DFT results

* V2Co3Sn2 (R3m, no. 160): r²SCAN energy of formation -0.05 eV/atom
* SrIrAl2 (R-3m, no. 166): r²SCAN reflectance (450 nm) 43 %, reflectance (550 nm) 54 %, reflectance (633 nm) 58 %, reflectance (650 nm) 58 %
* LaCr3As3 (P21/m, no. 11): HSE06+D3 energy of formation -0.71 eV/atom
* Rb2ReO4 (C2/m, no. 12): r²SCAN shifted to the HSE06 gap refractive index at 589 nm (perpendicular to the ab plane) 1.77, refractive index at 589 nm (along b) 1.85, refractive index at 589 nm (along a) 1.87
* Ba2NpTiS6 (Fm-3m, no. 225): r²SCAN+rVV10 computed band gap 0.34 eV
* Li2PtO3 (C2/m, no. 12), +1.5% uniaxial strain along [100]: HSE computed smallest direct gap 3.812 eV; vs observed: unstrained Li2PtO3 (C2/m): band gap = 2.3 eV (UV-visible reflectance)
* Ge2OF2 (C2/m, no. 12), p-type carriers: r²SCAN + spin-orbit coupling Seebeck coefficient at 300 K (doping 1e+18 per cm³) 624 μV/K, Seebeck coefficient at 300 K (doping 1e+19 per cm³) 426 μV/K, Seebeck coefficient at 300 K (doping 1e+20 per cm³) 238 μV/K, Seebeck coefficient at 300 K (doping 1e+21 per cm³) 92 μV/K
* CaYPtSi3 (Imm2): r²SCAN unscreened plasma energy of free electrons 3.77 eV, least unscreened plasma energy over polarisations 3.55 eV, lowest plasmon 14.36 eV, sunlight absorbed by an opaque piece 49 %, daylight through a 10 nm film 33 %, width of hyperbolic range 0.00 eV
* Ba8PdPt2In (P2/m, no. 10): r²SCAN elastic constant (C46) 3.3 GPa
* C9H14CdN3NaO10 (P-1, no. 2): r²SCAN+rVV10 shear modulus 10.4 GPa, Young's modulus 27.8 GPa, Poisson ratio 0.33, density 2.21 g/cm³, hydrostatic bulk modulus 19.8 GPa, universal anisotropy index 3.7
* Sc2HCl3 (C2/m): r²SCAN+rVV10 net moment 0.17 μB/atom
* Sc4PtCu3 (P4/mmm, no. 123): r²SCAN states at Fermi level with spin-orbit coupling 0.64 per eV per atom, cohesive energy with spin-orbit coupling 4.66 eV/atom